monoclinic CsSnCl3 (P21/c), (011) surface, ending in Cl over Sn, Cl and Sn, from the bulk band edges by HSE => surface ionisation energy 6.45 eV [lab value: CsSnCl3 (Pm-3m): surface ionisation energy 6.44 eV (film, UPS aligned with DFT DOS)]
Er(OH)Se (#166) by r²SCAN+rVV10 => atomic volume 15.6 Å^3/atom
InN(10-10) covered by YCuO2(10-10) by r²SCAN+rVV10 with HSE06 band edges => valence band step from InN to YCuO2 0.348 eV, conduction band step from InN to YCuO2 3.59 eV
YNiGa2Al2 (Cmcm) by r²SCAN => width of the photon-energy range with hyperbolic dispersion 0.00 eV, average imaginary part of the interband relative permittivity (800–2500 nm) 38
P63/mmc Ru(0001) on Pm-3m Pd3Sn(111) by r²SCAN+rVV10 => W_sep 4.11 J/m2, minimum interfacial distance 2.77 Å, contact potential difference 0.20 eV
Cd2Zn2Te3S (#5) by r²SCAN+rVV10 => total magnetic moment per atom 0.00 Bohr magnetons per atom
Zr2FeNiSb2 (#122) by r²SCAN => mean on-site force constant Φ_ii of Zr 187 N/m, mean on-site force constant Φ_ii of Fe 187 N/m, mean on-site force constant Φ_ii of Ni 139 N/m, mean on-site force constant Φ_ii of Sb 189 N/m
Sr2Ir3AuGa4 (#115) by r²SCAN => interband part of Im ε(ω) at a photon energy of 0.5 eV 68, interband part of Im ε(ω) at a photon energy of 0.75 eV 65, interband part of Im ε(ω) at a photon energy of 1 eV 44, interband part of Im ε(ω) at a photon energy of 1.25 eV 27, interband part of Im ε(ω) at a photon energy of 1.5 eV 23, interband part of Im ε(ω) at a photon energy of 2 eV 17
D022 TaPd3, +0.8% uniaxial strain along [100] by GGA-PBEsol => density of states within about 0.2 eV of the Fermi energy 0.360 states/eV per atom, ⟨v_F⟩ 5.262 10⁵ m/s, strain energy per atom 0.477 meV per atom, uniaxial stress (+ tensile, − compressive) 1.397 GPa
NaAgF6 (#148), +1% uniaxial strain along [1-100] by r²SCAN => static relative permittivity 4.1
ScRu2 (P63/mmc), neutral Sc vacancy, Sc-rich by r²SCAN (remark: ends as Ru on Sc's site beside a vacancy of Ru) => ΔM_tot 0.0 Bohr magnetons
Li2CuCl3 (Imm2) by r²SCAN => m_e*[100] 0.42 m₀, electron effective mass along c 0.48 m₀, electron effective mass m_e* along the b direction 0.49 m₀
Co3CuAl2 (#99), +1.5% biaxial strain in the (001) plane by MACE-MPA-0 (machine-learned potential) => atomic volume 11.8 Å^3/atom
Ag4GeP10 (#160), at 300 K by r²SCAN => Λ_median of heat-carrying phonons 51 nm, median group velocity of heat-carrying phonons 2.4 km/s, median relaxation time τ of the heat carriers 14 ps
FeCo4Ni (#156) by SevenNet-l3i5 (machine-learned potential) => C44 87.66 GPa, Hill-averaged Poisson ratio 0.289, polycrystalline longitudinal elastic wave velocity v_l 6.079 km/s, speed of sound (shear waves, polycrystal) 3.311 km/s, elastic Debye temperature θ_D 500.8 K
AlHf4Se4S4 (#216) by r²SCAN+rVV10 => incompressibility 68 GPa
Cs3In2Cl9 (#167) by DD-RSH-CAM with spin-orbit coupling => calculated difference between the lowest direct and fundamental band gaps (E_dir − E_g) in DD-RSH-CAM 0.00 eV
LaAgOS (#129), holes by r²SCAN + spin-orbit coupling => Seebeck coefficient S at T = 900 K and doping concentration 1e+18 cm⁻³ 711 μV K⁻¹, Seebeck coefficient S at T = 900 K and doping concentration 1e+19 cm⁻³ 513 μV K⁻¹, Seebeck coefficient S at T = 900 K and doping concentration 1e+20 cm⁻³ 318 μV K⁻¹, Seebeck coefficient S at T = 900 K and doping concentration 1e+21 cm⁻³ 141 μV K⁻¹
MAX-phase V2GeC by AM05 => atomic volume 11.5 Å^3/atom
CrNi6Al (#123) by r²SCAN => partial DOS of Cr 3d states at E_F per eV and Cr atom 1.15, partial DOS of Ni 3d states at E_F per eV and Ni atom 0.91, partial DOS of Al 3p states at E_F per eV and Al atom 0.15
a-Ge17Se83 by r²SCAN+rVV10 (remark: a learned potential made the glass; its conductivities tend to be high) => κ_min (Cahill-Pohl, 300 K) 0.23 W/mK, high-T Cahill-Watson-Pohl minimum thermal conductivity 0.23 W/mK, longitudinal sound velocity 1.98 km/s, transverse sound speed c_T 1.05 km/s
CaGe3S4 (#63) by HSE06 + spin-orbit coupling => undoped b-axis Seebeck coefficient at 600 K 511 μV K⁻¹, undoped b-axis Seebeck coefficient at 900 K 253 μV K⁻¹, Seebeck tensor component S_cc at 900 K without doping 90 μV K⁻¹
Sc3Se4 (#166) by r²SCAN => crystal density 4.52 g/cm³, ΔE vs. competing phases 99 meV per atom, E_coh 5.04 eV atom⁻¹, Fermi-level density of states 0.31 per eV per atom
Cd2Fe3Si (R-3m), +0.8% biaxial strain in the (0001) plane by r²SCAN => lowest optical-branch frequency at the BZ center (negative for an imaginary mode) 107.8 cm⁻¹